Lattice constant c, by material and method

MgZn2-type Mg2Eu: calculated: DFT-PBEsol 9.996 Å | experiment: 10.308 Å (MgZn2 type); 10.35 Å (diffraction)
Ba3Tm2O5Cl2 (I4/mmm): calculated: DFT-PBEsol 24.62 Å | experiment: 24.567 Å (single crystal, 200 K, single-crystal X-ray diffraction)
Na2Ti2As2O (I4/mmm): calculated: DFT-HSE06 15.27 Å; DFT-PBE 15.4 Å; HSE06+D3 14.72 Å; DFT (LDA) 14.95 Å; DFT-PBEsol 15.24 Å | experiment: 15.331 Å (anti-K2NiF4 type, 310 K, powder neutron diffraction); 15.316 Å (anti-K2NiF4 type, 280 K, powder neutron diffraction); 15.288 Å
CsO3Cl (R3m): calculated: DFT-HSE06 8.604 Å; DFT-PBEsol 8.301 Å; DFT-r2SCAN 8.174 Å | experiment: 8.254 Å (298 K, X-ray diffraction)
MnCoSi (P63/mmc): calculated: DFT-PBEsol 4.91 Å | experiment: 5.29 Å (hexagonal Ni2In type, 1273 K)
CaAgAs (P-62m): calculated: DFT-r2SCAN 4.286 Å; DFT-PBEsol 4.248 Å; DFT-PBE 4.303 Å | experiment: 4.272 Å (hexagonal ordered-Fe2P type, 300 K, powder XRD); 4.27 Å (hexagonal P-62m, powder XRD)
SrTl2 (P63/mmc): calculated: DFT-PBEsol 8.116 Å | experiment: 8.217 Å (powder, diffraction)
BaTb2PdO5 (P4/mbm): calculated: DFT-PBEsol 5.837 Å | experiment: 5.856 Å (diffraction)
vacancy-ordered layered perovskite Cs3Bi2Br9: calculated: DFT-r2SCAN 9.935 Å; RPBE 10.52 Å; DFT-PBE 10.12 Å; PBE0 10.03 Å; DFT (LDA) 9.591 Å | experiment: 9.842 Å (layered vacancy-ordered perovskite, 300 K, powder XRD); 9.841 Å (powder XRD); 9.87 Å (powder X-ray diffraction)
CeTe2 (P4/nmm): calculated: DFT-PBEsol 8.871 Å | experiment: 9.12 Å (Cu2Sb type)
Li4UO5 (I4/m): calculated: DFT-r2SCAN 4.44 Å; DFT-PBEsol 4.412 Å; DFT-HSE06 4.443 Å | experiment: 4.451 Å (tetragonal)
beta1-K2ThF6: calculated: DFT-HSE06 3.829 Å; DFT-r2SCAN 3.818 Å; DFT-PBEsol 3.799 Å | experiment: 3.815 Å (β1, hexagonal); 3.824 Å (β1)